Simulation summary

Calculations on Tl2HgSiSe4 (I-42m) with GW (G0W0@r2SCAN) yield a computed smallest direct gap of 1.74 eV, a Z_VBM of 0.77, a Z(CBM) of 0.80, a computed energy gap including spin-orbit interaction of 1.51 eV and a computed smallest direct gap including spin–orbit coupling (SOC) of 1.51 eV.

With HSE, we obtain for K3PtIn3O8 (R-3m) a computed smallest direct gap of 3.72 eV, a computed energy gap including spin-orbit interaction of 3.47 eV and a computed smallest direct gap including spin–orbit coupling (SOC) of 3.57 eV.

With r2SCAN+rVV10, we obtain for BaInCl3 (P21/m) a computed smallest direct gap of 3.51 eV.

Calculations on LiCmW2O8 (P-1) with HSE yield a computed smallest direct gap of 4.75 eV and a computed energy gap including spin-orbit interaction of 4.03 eV.

Calculations on InSb3O6 (R-3) with HSE yield a computed smallest direct gap of 3.41 eV.

With r²SCAN, we obtain for sodium alanate (I41/a) a computed smallest direct gap of 5.35 eV.

With HSE, we obtain for C13H10O3S4 (P-1) a computed smallest direct gap of 1.30 eV and a computed energy gap including spin-orbit interaction of 1.25 eV.

Calculations on barium gallate (Cmc21) with HSE yield a computed smallest direct gap of 4.93 eV and a computed energy gap including spin-orbit interaction of 4.92 eV.

With r2SCAN+rVV10, we obtain for RbCaHgCl5 (C2/c) a computed smallest direct gap of 3.44 eV and a computed energy gap including spin-orbit interaction of 3.42 eV.

With HSE, we obtain for Na2Sb2(C2O4)F6 (C2/c) a computed smallest direct gap of 4.73 eV.

Calculations on PS3F (Pc) with HSE yield a computed smallest direct gap of 3.23 eV and a computed energy gap including spin-orbit interaction of 3.14 eV.

Calculations on C2H12Fe2N2O10P2 (P21/c) with HSE yield a computed smallest direct gap of 3.82 eV.

With HSE, we obtain for sodium triniobate (Ia-3) a computed smallest direct gap of 3.96 eV, a computed energy gap including spin-orbit interaction of 3.83 eV, a theoretical density of 5.58 g/cm^3 and a formation energy ΔEcp relative to the most competing phases of 220 meV/atom.

With HSE, we obtain for Li2CdSiSe4 (P-421m) a computed smallest direct gap of 3.14 eV and a computed energy gap including spin-orbit interaction of 2.96 eV.

Calculations on zeta-vanadium pentoxide (C2/m) with HSE yield a computed smallest direct gap of 3.25 eV. When V2O5 (Pmmn) is measured, the smallest direct gap is 2.3 eV (powder, diffuse reflectance).

With HSE, we obtain for TiRuBeSn (F-43m) a computed smallest direct gap of 0.83 eV.